According to MGGAC, ilmenite-type LiNbO3 (space group R-3) (+2% biaxial strain in the (11-20) plane, other dimensions held) has a computed VBM–CBM gap of 4.6 eV. In experiments on unstrained LiNbO3 (trigonal, R3c), the band gap is 4.0 eV.

According to DFT-HSE06, CsC4O3N2H4Br (space group P21/c) has a computed VBM–CBM gap of 4.4 eV.

According to DFT (LDA), AgCu3Au3In (space group P-6m2) (1 + 1 superlattice) has a computed VBM–CBM gap of 0.0 eV.

According to HSEsol, SbTe5 (space group P2/m) has a computed VBM–CBM gap of 0.0 eV.

According to DFT-HSE06, Y3ScO6 (space group R-3) has a computed VBM–CBM gap of 6.2 eV.

At the DFT-HSE06 level, CrZr3S8 (space group R-3m) shows a computed VBM–CBM gap of 0.0 eV.

At the HISS+SOC level, Hf2ZnNi3Al2 (space group P-4m2) shows a computed VBM–CBM gap of 0.0 eV.

At the GW (G₀W₀@PBEsol) level, delta-GaSe shows a computed VBM–CBM gap of 1.8 eV. In the lab, GaSe (P63mc) shows a band gap of 3.5 eV (film, 1 layer, 77 K, scanning tunnelling spectroscopy).

According to DFT-HSE06, Li3ReO4 (space group P2/c) has a computed VBM–CBM gap of 1.1 eV.

At the DFT-HSE06 level, Fe2OCl2 (space group Fddd) shows a computed VBM–CBM gap of 3.5 eV.

According to rMS-RPBEl, VS2 (space group R-3m) (on the lattice of NbS2) has a computed VBM–CBM gap of 0.0 eV.

According to r2SCAN+rVV10, ZrTi3S8 (space group R-3m) (at 3 GPa) has a computed VBM–CBM gap of 0.0 eV.